Simulation summary

Crystal  Space group  System  observed  Functional  Remark  Result
BaZnIn<sub>2</sub>Al  I-4m2  -  -  r2SCAN  -  EFG V<sub>zz</sub> (Al) -1.76 ×10²¹ V/m²; EFG asymmetry (Al) 0.00; unsigned quadrupole coupling constant (QCC) of Al 6.22 MHz; highest NQR transition frequency for Al 1.87 MHz
Mg<sub>2</sub>Se<sub>3</sub>O<sub>8</sub>  C2/c  -  -  r2SCAN  -  conduction-band Fröhlich electron–phonon coupling constant 8.71; effective longitudinal optical phonon frequency 36 meV
PbB<sub>2</sub>O<sub>3</sub>F<sub>2</sub>  P31m  -  -  r2SCAN  -  average phonon frequency of the Pb atoms 78 cm^-1; average phonon frequency of the B atoms 847 cm^-1; average phonon frequency of the O atoms 578 cm^-1; average phonon frequency of the F atoms 356 cm^-1
MgHgSe<sub>2</sub>  P-4m2  (001) biaxial strain, ε<sub>∥</sub> = +3.6%, ε<sub>⊥</sub> = 0  -  WC  -  min. optical phonon freq. at Γ (imag. as negative) 44.80 cm^-1
AlN  F-43m  -  AlN (F-43m): smallest direct gap 5.93 eV (film, spectroscopic ellipsometry); AlN (hexagonal, P63mc): density 3.25 g/cm³ (293 K)  HSE06+D3  -  calculated E<sub>g</sub>^dir 5.80 eV; theoretical density 3.35 g/cm3; energy above the convex hull of competing phases 27 meV per atom
CrMn<sub>2</sub>Ga  Fm-3m  +1.2% biaxial strain parallel to (001)  -  LDA  -  net magnetic moment μ 0.93 Bohr magnetons per atom
monoclinic thorium iridium chloride Th2IrCl2  #12  -  -  r2SCAN+rVV10  -  enthalpy of formation -1.75 eV atom⁻¹
tetragonal Sr-Zn-Bi compound SrZnBi2  #139  -  -  r2SCAN+SOC  The undoped crystal's own electrons and holes change the coefficient by 10 μV/K or more up to 10²⁰ per cm³ at 300 K, up to 10²¹ at 600 K and up to 10²¹ at 900 K, and the second set's often at heavier doping and lower temperature too. Those values, of which some even have their sign reversed, hang on the overlap, and on giving electrons and holes the same relaxation time. r2SCAN can close a real gap. HSE06 gives these bands no gap  thermoelectric power of the undoped crystal parallel to the a axis at room temperature -34 μV/K; thermoelectric power of the undoped crystal parallel to the a axis at 600 K -48 μV/K; thermoelectric power of the undoped crystal parallel to the a axis at 900 K -53 μV/K; intrinsic c-axis thermopower at room temperature 11 μV/K; intrinsic c-axis thermopower at 600 K 17 μV/K; intrinsic c-axis thermopower at 900 K 27 μV/K
Na<sub>2</sub>PbBr<sub>4</sub>  Cmmm  -  -  HSE06  -  calculated E<sub>g</sub> 4.07 eV
chalcopyrite CuGaTe<sub>2</sub>  -  -  density 5.99 g/cm³ (chalcopyrite), cohesive energy 3.239 eV per atom (heat of atomization)  r2SCAN  -  theoretical density 5.90 g/cm3; energy above the convex hull of competing phases -36 meV per atom; E<sub>coh</sub> 3.16 eV atom⁻¹
C20H18N4O15P2V4  P-1  -  -  r2SCAN+rVV10  -  net magnetic moment μ 0.00 Bohr magnetons per atom
V<sub>2</sub>Pd<sub>8</sub>As  Immm  -  -  r2SCAN  -  calculated E<sub>g</sub> 0.00 eV